When YInO3 (P63cm) is measured, the band gap is 3.8 eV (powder, diffuse reflectance edge). Calculations on yttrium indium oxide (#24) with HSE06 yield a calculated band gap of 3.65 eV. Calculations on AuGaSe2 (#84) (under biaxial strain of -1% in the (110) plane) with MGGAC yield a calculated band gap of 3.04 eV. With HSE06, we obtain for GdYC2I2 (Cm) a calculated band gap of 0.00 eV. Calculations on YGaI2Cl2 (#2) (under biaxial strain of +2% in the (001) plane) with TM yield a calculated band gap of 1.84 eV. With DD-RSH-CAM with spin-orbit coupling, we obtain for Ca3SbP (#221) a calculated band gap of 1.14 eV. As measured, Cd0.75Hg0.25Te (alloy, F-43m) has an optical gap of 1.15 eV (film, electrodeposited as x = 0.72, annealed at 300 C with Hg loss, optical absorption). Calculations on HgCd3Te4 (#215) with HSE06 with spin-orbit coupling yield a calculated band gap of 0.82 eV. With HSE06, we obtain for Sr2AgAuO4 (#12) a calculated band gap of 2.58 eV. Calculations on Sr2YAgS4 (#10) (at the lattice parameters of Sr2YAgSe4) with PBEsol yield a calculated band gap of 1.00 eV. With HSE06, we obtain for C11H17ClPd (#2) a calculated band gap of 4.24 eV. With G0W0 with spin-orbit coupling, we obtain for lithium tellurate (#14) a calculated band gap of 4.85 eV. With HSE06, we obtain for cubic perovskite RbSrCl3 a calculated band gap of 6.00 eV. With HSE06, we obtain for Ca2MgMn2O8·2H2O (P-1) a calculated band gap of 3.64 eV. Calculations on rock salt barium polonide with HSE06+D3 yield a calculated band gap of 1.95 eV. With HSE06, we obtain for C13H15NO4 (#2) a calculated band gap of 3.81 eV. Experimentally, SnSe (Pnma) has a band gap of 0.86 eV (α). Calculations on alpha-SnSe (Pnma) with r²SCAN+rVV10 yield a calculated band gap of 0.87 eV. Calculations on MgAuZn2 (#139) with LDA yield a calculated band gap of 0.00 eV.